Sr3Sn2N2 (space group I4/mmm); r²SCAN; number of electrons in occupied 5s states per Sn atom 1.6; occupied Sn 5s band centre relative to EF -6.93 eV; number of electrons in occupied 5p states per Sn atom 2.8; occupied Sn 5p band centre relative to EF -2.29 eV; number of electrons in occupied 2p states per N atom 4.5; occupied N 2p band centre relative to EF -2.27 eV
Sc4GeTe3 (space group I4/mmm); r²SCAN; D(EF) 0.48 per eV per atom
AgGaSiSe4 (space group I-4); HSE06; calculated Eg (direct) 2.92 eV; calculated Eg (with SOC) 2.78 eV; vs experiment: AgGaSiSe4 (orthorhombic): band gap = 2.63 eV
β-cobalt pyrophosphate; CHGNet 0.3.0 (machine-learned potential); atomic volume 11.1 Å³/atom; vs experiment: volume = 11.36 Å³/atom (298 K, diffraction)
IrAgSn4 (space group P4/mmm); PBEsol (remark: without LO-TO splitting); highest Γ-point phonon frequency 162 cm^-1
NiPd2Pt3 (space group C2/c); r²SCAN; average volume of nickel atoms by Bader partitioning 10.6 Å³; average volume of palladium atoms by Bader partitioning 14.2 Å³; average volume of platinum atoms by Bader partitioning 16.2 Å³
a-Si67N33 (2.723 g/cc); r²SCAN+rVV10 (remark: a learned potential made the glass); harmonic phonon specific heat at 500 K 0.894 J g⁻¹ K⁻¹; harmonic phonon specific heat at 600 K 0.938 J g⁻¹ K⁻¹
KMnSn3O8 (space group Cm); HSE06; largest absolute integrated magnetization in any Mn atomic sphere 3.32 μB